{"compound": "tetragonal La₂O₂Te", "space_group": "I4/mmm, No. 139", "method": "r²SCAN", "maximum phonon frequency [cm-1]": 522, "highest zone-center longitudinal optical phonon frequency [cm-1]": 522, "centroid of the phonon DOS [cm-1]": 214, "Debye temperature from the first moment of the phonon density of states [K]": 411, "largest phonon band gap [cm-1]": 66, "E_ZPE [meV atom⁻¹]": 39.9}
{"compound": "Ru(0001) in contact with Mg₂SiO₄(100)", "method": "r2SCAN+rVV10", "remark": "this method failed a lab check: a work of adhesion's change between two substrates", "work of separation [J m-2]": 1.06, "adhesion energy Wad (capped at twice the metal's surface energy) [J m-2]": 1.06, "wetting angle [deg]": 132}
{"compound": "Sc3AgAl3Sn2", "space_group": "P-62m", "system": "119Sn Mössbauer spectrum", "method": "r²SCAN", "δ(Sn) relative to CaSnO₃ or SnO₂ [mm/s]": 1.72, "Sn quadrupole splitting [mm/s]": 0.86, "Vzz(Sn) [×10²¹ V/m²]": -10.4, "EFG asymmetry (Sn)": 0.00}
{"compound": "Ba3MnN3", "space_group": "P63/m", "method": "r²SCAN", "dν/dP of the highest-wavenumber mode [cm-1/GPa]": 5.9, "Grueneisen coefficient of the highest-lying vibrational mode": 0.29, "minimum mode Grüneisen parameter γ_min (ω ≥ 50 cm-1)": 0.0, "B0 [GPa]": 36}
{"compound": "triclinic intermetallic Cr₄Al₁₁", "space_group": "P1̄, No. 2", "system": "(1 0 1̄) surface, Al termination above Al and CrAl₃", "method": "r²SCAN", "surface energy γ [J m-2]": 1.37}
{"compound": "cubic cesium calcium plutonium chloride (Cs₂CaPuCl₆)", "space_group": "Fm3̄m, No. 225", "method": "r2SCAN+U", "magnetisation μ0M [T]": 0.21}
{"compound": "Ca4Ag3Al", "space_group": "Pmm2", "method": "r²SCAN", "average Bader charge of Ca [e]": 1.33, "average Bader charge of Ag [e]": -1.47, "average Bader charge of Al [e]": -0.92}
{"compound": "Zr2Se3S3", "space_group": "Pm", "method": "r2SCAN+rVV10", "density [g/cm3]": 4.67, "formation energy with respect to competing phases [meV atom⁻¹]": 50, "crystal binding energy relative to isolated atoms [eV atom⁻¹]": 4.97}
{"compound": "ScPtCu", "space_group": "Cmcm", "method": "PET-OMat-S (machine-learned potential)", "VRH shear modulus G [GPa]": 47.62, "Hill Young's modulus EH [GPa]": 127.3, "isotropic Poisson ratio (VRH)": 0.337, "polycrystalline longitudinal sound velocity [km/s]": 4.381, "transverse wave speed cT in a polycrystalline solid [km/s]": 2.174, "Debye temperature from elastic constants [K]": 284.3}
{"compound": "triclinic C₁₈H₁₆Cl₂N₄O₂S₂", "space_group": "P1̄, No. 2", "method": "r2SCAN+rVV10", "cell volume per atom [Å³ per atom]": 10.4, "measured": "volume 11.07 Å³/atom (300 K, diffraction)"}
{"compound": "tetragonal intermetallic CaHfRh₂", "space_group": "P4/mmm, No. 123", "method": "r²SCAN", "density of electronic states at εF [per eV per atom]": 0.36}
{"compound": "AgCuCdSnSe4", "space_group": "I-4", "system": "F on Se's site, in the growth that favours it most", "method": "r2SCAN+rVV10 with HSE06 band edges", "remark": "further charges may be stable", "E_form at the VBM (q = +1) [eV]": 0.88, "E_form at the VBM (q = -1) [eV]": 1.98}
{"compound": "tetragonal lanthanum yttrium platinum germanide (LaYPt₄Ge₄)", "space_group": "P4mm, No. 99", "method": "r²SCAN", "DOS at the Fermi level (SOC included) [per eV per atom]": 0.50}
{"compound": "tetragonal lanthanum nickel iridium germanide (La₂NiIr₃Ge₄)", "space_group": "P4̄m2, No. 115", "method": "r²SCAN", "average Bader charge of La [e]": 1.62, "average Bader charge of Ni [e]": -0.11, "average Bader charge of Ir [e]": -1.23, "average Bader charge of Ge [e]": 0.14}
{"compound": "rhombohedral cadmium uranium oxide (CdUO₄)", "space_group": "R3̄m, No. 166", "method": "HSE06", "theoretical minimum vertical gap between the valence and conduction bands [eV]": 3.78, "theoretical band-gap energy (incl. SOC) [eV]": 3.33, "theoretical Eg^dir (with SOC) [eV]": 3.54}
{"compound": "rhombohedral intermetallic ScIr₂Ga₄", "space_group": "R3̄m, No. 166", "method": "LDA", "remark": "doubtful: it includes the strain energy of another functional's geometry", "heat of formation [eV atom⁻¹]": -0.62}
{"compound": "tetragonal intermetallic Zr₂WNi", "space_group": "P4/mmm, No. 123", "method": "r²SCAN", "cell volume per atom [Å³ per atom]": 17.6}
{"compound": "orthorhombic scandium palladium germanide (Sc₂Pd₂Ge₃)", "space_group": "Cmcm, No. 63", "method": "r²SCAN", "ωp [eV]": 2.53, "√⟨v_F²⟩ [×10⁵ m/s]": 2.97, "figure of merit ρ0λ [×10⁻¹⁶ Ω m²]": 26.1, "ħω_p,min [eV]": 1.96, "maximum plasma energy ħω_p [eV]": 3.22, "ρ0λ along the best axis [×10⁻¹⁶ Ω m²]": 17.9}
{"compound": "monoclinic AgF₅Ge", "space_group": "C2/c, No. 15", "method": "HSE06", "theoretical VBM–CBM gap [eV]": 4.37}
{"compound": "ZrOS", "space_group": "P213", "system": "F on O's site, in the growth that favours it most", "method": "r2SCAN with HSE06 band edges", "remark": "further charges may be stable", "E_form at the VBM (q = +1) [eV]": -2.00, "E_form at the VBM (q = 0) [eV]": 1.27}
{"compound": "monoclinic intermetallic La₄Zn₄Al₃In", "space_group": "Pm, No. 6", "method": "WC", "remark": "doubtful: it includes the strain energy of another functional's geometry", "enthalpy of mixing ΔH_mix from the C2/m end members LaZnAl and LaZnIn [meV atom⁻¹]": 3.647}
{"compound": "monoclinic B₂O₁₀Pb₄S", "space_group": "P2₁/c, No. 14", "method": "r²SCAN", "heat of formation [eV atom⁻¹]": -1.80}
{"compound": "monoclinic potassium sodium indium bromide (KNaIn₂Br₄)", "space_group": "P2/m, No. 10", "method": "MACE-MPA-0 (machine-learned potential)", "heat of formation [eV atom⁻¹]": -1.28}
{"compound": "monoclinic lanthanum zinc platinum oxide (La₂ZnPtO₆)", "space_group": "P2₁/c, No. 14", "system": "absolute temperature 600 K", "method": "r²SCAN", "phonon frequency at which cumulative κ_lat reaches 50% of the total [cm-1]": 56, "phonon frequency at which cumulative κ_lat reaches 90% of the total [cm-1]": 163}